DFT results

When Ba3Sc2IrO9 (P-3m1) is calculated with derived from Berry phases for the Born charges (r2SCAN), the largest principal Born charge of Sc is 5.10 e. We ran DFT-r2SCAN on a (100)-oriented tetragonal tin(II) sulfide surface (P4/nmm) (10.4 Å thick layer) and found that its surface electron affinity is 3.83 eV. Experiment gives SnS (orthorhombic (GeS-type, Pnma)) a surface electron affinity of 3.78 eV ((100) face, photoemission plus optical absorption).